Calculated properties

## cubic ordered Sn0.125Si0.375Ge0.5 [P-43m, #215]
hybrid DFT (HSE06) results
atomic volume: 23 Å³/atom

## Sc3Ir4Al8 [Fm-3m]
DFT (r2SCAN) results
atomic volume: 16 Å³/atom

## hexagonal PdNaSb [P6_3/mmc, #194]
hybrid DFT (HSE06) results
atomic volume: 20 Å³/atom

## tetragonal AuAg3La4 [P4/mmm, #123], P = 2 GPa
BEEF-vdW results
atomic volume: 27 Å³/atom

## Li2O [Fm-3m], +1% uniaxial strain along [001]
DFT (r2SCAN) results
atomic volume: 8 Å³/atom
experiment: unstrained Li2O (Fm-3m): volume = 8.22 Å³/atom (diffraction)

## NiB [Cmcm]
revTPSS results
atomic volume: 8 Å³/atom
experiment: volume = 8.02 Å³/atom (diffraction)

## hexagonal GaNi6Ta [P-6m2, #187]
r²SCAN+rVV10 results
atomic volume: 11 Å³/atom

## tetragonal Ta2Se [P4/nmm, #129], uniaxial strain ε = -2.4% along [110]
rVV10 results
atomic volume: 20 Å³/atom
experiment: unstrained Ta2Se (P4/nmm): volume = 18.67 Å³/atom (diffraction)

## rhombohedral RhInF6 [R-3, #148]
DFT (PBEsol) results
atomic volume: 13 Å³/atom

## Mn3Fe3PdNi [Cmcm], at 1.5 GPa
DFT (PBEsol) results
atomic volume: 12 Å³/atom

## orthorhombic ordered PdSi0.25Ge0.75 [Pmm2, #25]
DFT (PBEsol) results
atomic volume: 19 Å³/atom

## monoclinic GaGeO2N [C2/m, #12]
DFT (r2SCAN) results
atomic volume: 10 Å³/atom